Calculations on PbZnBP2O9 [P-1] with HSE yield a sizes of the largest moments within atomic spheres (O) of 0.60 μB. Calculations on O10P3V2 [P21/m, monoclinic] with HSE yield a sizes of the largest moments within atomic spheres (V) of 1.86 μB. Calculations on Ag2CaCuF6 [P21/c, monoclinic] with HSE yield a sizes of the largest moments within atomic spheres (Cu) of 0.83 μB. Calculations on CuF8KPd2 [P-1, triclinic] with HSE yield a sizes of the largest moments within atomic spheres (Cu) of 0.83 μB and a sizes of the largest moments within atomic spheres (Pd) of 0.35 μB. Calculations on La2Ni2O5 [C2/c, monoclinic] with HSE yield a sizes of the largest moments within atomic spheres (Ni) of 1.65 μB. With HSE, we obtain for TaRuSe4 [Pmn21] a sizes of the largest moments within atomic spheres (Ru) of 0.64 μB. With HSE, we obtain for BaMn2O5Y [P4/mmm, tetragonal] a sizes of the largest moments within atomic spheres (Mn) of 3.69 μB. When BaMn2O5Y (P4/nmm) is measured, the ordered moment is 3.91 μB (for Mn, powder neutron diffraction). Calculations on pentlandite-type Co8RuS8 with HSE yield a sizes of the largest moments within atomic spheres (Co) of 1.92 μB and a sizes of the largest moments within atomic spheres (S) of 0.12 μB. With HSE, we obtain for Cl6CrIn2Sn [P-1, triclinic] a sizes of the largest moments within atomic spheres (Cr) of 3.44 μB. Calculations on CsMnCl3·2H2O [Pcca, orthorhombic] with HSE yield a sizes of the largest moments within atomic spheres (Mn) of 4.29 μB. Experimentally, it has an ordered moment of 4 μB (for Mn, 0 K, neutron diffraction). Calculations on Br9Cd2Cs3Mn [P-3m1, trigonal] with HSE yield a sizes of the largest moments within atomic spheres (Mn) of 4.54 μB. Calculations on MnTcCl6 [C2] with HSE yield a sizes of the largest moments within atomic spheres (Mn) of 4.46 μB and a sizes of the largest moments within atomic spheres (Tc) of 2.12 μB. Calculations on Cl8CsMn2Pu [R-3, rhombohedral] with HSE yield a sizes of the largest moments within atomic spheres (Pu) of 4.72 μB and a sizes of the largest moments within atomic spheres (Mn) of 4.28 μB. Calculations on FeO6Sr2Zr [P4/mmm, tetragonal] with HSE yield a sizes of the largest moments within atomic spheres (Fe) of 3.44 μB. Calculations on AsF2OSbSr2Ti2 [I4mm, tetragonal] with HSE yield a sizes of the largest moments within atomic spheres (Ti) of 0.66 μB. With HSE, we obtain for AgCr3O8 [C2/m] a sizes of the largest moments within atomic spheres (Cr) of 2.38 μB.